Computed values

| formula | symmetry | case | observed | theory | remark | result |
|---|---|---|---|---|---|---|
| delta-Pd2Al3 | - | (10-10) surface plane, 7.3 Å thick | - | DFT (PBEsol) | - | E_surf 2.0 J/m2 |
| tetragonal Rh-Nb-In compound Rh2NbIn | I4/mmm, #139 | - | - | DFT (r2SCAN) | - | average QTAIM atomic volume of Rh 17.8 Å3; average QTAIM atomic volume of Nb 13.4 Å3; average QTAIM atomic volume of In 15.2 Å3 |
| rhombohedral Sc-Cu-Ag-Ga compound Sc4CuAgGa2 | R-3m, #166 | - | - | DFT (r2SCAN) | - | Fermi-level density of states 0.53 per eV per atom |
| cubic Hf4CF3 | Pm-3m, #221 | - | - | SevenNet-l3i5 (machine-learned potential) | - | lowest zone-center optical phonon frequency (negative if imaginary) -55.29 1/cm |
| tetragonal Y2BiSb (yttrium bismuth antimonide) | I4_1/amd, #141 | - | - | r²SCAN+rVV10 | - | Y 4d PDOS at EF (states/eV/Y atom) 0.14; Bi 6s PDOS at EF (states/eV/Bi atom) 0.00; Bi 6p PDOS at EF (states/eV/Bi atom) 0.087; Sb 5s PDOS at EF (states/eV/Sb atom) 0.00; Sb 5p PDOS at EF (states/eV/Sb atom) 0.075 |
| tetragonal Ti-Pt-Sn compound Ti2Pt9Sn | P4/mmm, #123 | - | - | DFT (PBEsol) | - | magnetization M 0.0 Bohr magnetons per atom |
| orthorhombic lithium metagermanate | Cmc2_1, #36 | - | - | Boltzmann equation in r²SCAN | - | proportion of κL due to wave-like phonon tunnelling at room temperature (Boltzmann equation, r2SCAN) 3.00 %; κph anisotropy ratio (max/min, 300 K, r2SCAN-BTE) 1.74; r2SCAN BTE phonon thermal conductivity κph in the direction of poorest heat conduction at room temperature 9.86 W/(m K); r2SCAN BTE mode-averaged phonon linewidth normalized by frequency at room temperature 1.40 %; lattice thermal conductivity (κxx + κyy + κzz)/3 at room temperature in r2SCAN 13.0 W/(m K) |
| 2H-tungsten diselenide | - | - | smallest direct gap 1.71 eV (2H, 77 K, A exciton transition energy, exciton binding not added) | hybrid DFT (HSE06) | - | theoretical direct band gap 1.94 eV |
| Ba3Ag2P4 | C2/m | - | - | r²SCAN+rVV10 | - | unscreened plasma frequency 2.63 eV; vF,rms 4.26 ×10⁵ m/s; ρ0λ product 35.1 ×10⁻¹⁶ Ω m²; lowest Drude plasma frequency 1.29 eV; ħω_p (max) 3.39 eV; ρλ along the most favorable axis 26.3 ×10⁻¹⁶ Ω m² |
| tetragonal Sn5AsTe4 | I4, #79 | - | - | r²SCAN+rVV10 | - | reflectance at 450 nm 70 %; reflectance at 550 nm 74 %; reflectance at 633 nm 76 %; reflectance at 650 nm 76 % |
| tetragonal PuMn2Si2 (plutonium manganese silicide) | I4/mmm, #139 | - | - | DFT (r2SCAN) | - | theoretical band gap with SOC 0.00 eV |
| Y6NiBr10 | P-1 | (001) surface, 8.3 Å film | - | DFT (PBEsol) | - | E_surf 0.1 J/m2 |
| α-GaF3(01-12)/orthorhombic InGaN2(010) [wurtzite (10-10)] | - | - | - | r²SCAN+rVV10 with HSE06 band edges | - | valence band offset Ev(GaF3) − Ev(InGaN2) -4.24 eV; conduction band offset Ec(GaF3) − Ec(InGaN2) 1.92 eV |
| triclinic Pr2(C2O4)(HPO3)2·4H2O | P-1, #2 | - | - | hybrid DFT (HSE06) | 4f levels left out | theoretical direct band gap 5.61 eV |
| rhombohedral Ti3CoPt2Ge3 (titanium cobalt platinum germanide) | R32, #155 | - | - | hybrid DFT (HSE06) | - | S-wave velocity of the polycrystalline material 2.901 km/s; elastic Debye temperature θD 395.7 K |
| orthorhombic magnesium silicon nitride | Pna2_1, #33 | - | shear modulus 113 GPa (powder), Young's modulus 281 GPa (powder) | DFT (r2SCAN) | - | elastic shear modulus 114 GPa; Young's modulus of elasticity 284 GPa |